{"formula": "YRhF6", "sg": "R-3", "xc": "PBEsol", "lattice parameter c [Å]": 14.32, "density ρ [g/cm³]": 4.068, "average nearest-neighbour interatomic distance [Å]": 1.991}
{"formula": "In2Al3N5", "sg": "R-3m", "case": "+1% uniaxial strain along [11-20]", "xc": "r2SCAN", "lattice parameter c [Å]": 37.63, "density ρ [g/cm³]": 6.292, "average nearest-neighbour interatomic distance [Å]": 2.101, "minimum distance from In to its nearest neighbors [Å]": 2.271, "maximum first-shell In–neighbour separation r_max [Å]": 2.283, "average Poisson strain [%]": -0.218}
{"formula": "ScCo3B2", "sg": "P6/mmm, #191", "case": "+3% uniaxial strain parallel to [11-20]", "xc": "r2SCAN", "lattice parameter c [Å]": 2.865, "density ρ [g/cm³]": 6.633, "average nearest-neighbour interatomic distance [Å]": 2.153, "minimum distance from Co to its nearest neighbors [Å]": 2.017, "maximum first-shell Co–neighbour separation r_max [Å]": 2.028, "average Poisson strain [%]": -0.816, "expt.": "unstrained ScCo3B2 (P6/mmm): c = 2.977 Å (298 K)"}
{"formula": "CaCl2", "sg": "P-3m1, #164", "xc": "r2SCAN+D3(BJ)", "remark": "doubtful: two programs disagree under rev-vdW-DF2", "lattice parameter c [Å]": 5.732}
{"formula": "C4H3F2N", "sg": "Pbca, #61", "case": "under an applied pressure of 2 GPa", "xc": "r2SCAN+D3(BJ)", "remark": "doubtful", "lattice parameter c [Å]": 12.53, "minimum distance from F to its nearest neighbors [Å]": 1.339, "maximum first-shell F–neighbour separation r_max [Å]": 1.345, "volume strain εV [%]": -9.990, "expt.": "C4H3F2N (Pbca): a = 5.551, b = 11.017, c = 13.597 Å (120 K, diffraction, on the paper's own axes)"}
{"formula": "In4GaAs3Sb2", "sg": "R3m, #160", "case": "+1.5% biaxial strain parallel to (11-20)", "xc": "r2SCAN", "lattice parameter c [Å]": 54.76, "density ρ [g/cm³]": 5.412, "average nearest-neighbour interatomic distance [Å]": 2.671, "minimum distance from In to its nearest neighbors [Å]": 2.655, "maximum first-shell In–neighbour separation r_max [Å]": 2.860, "out-of-plane strain normal to (11-20) [%]": -1.085}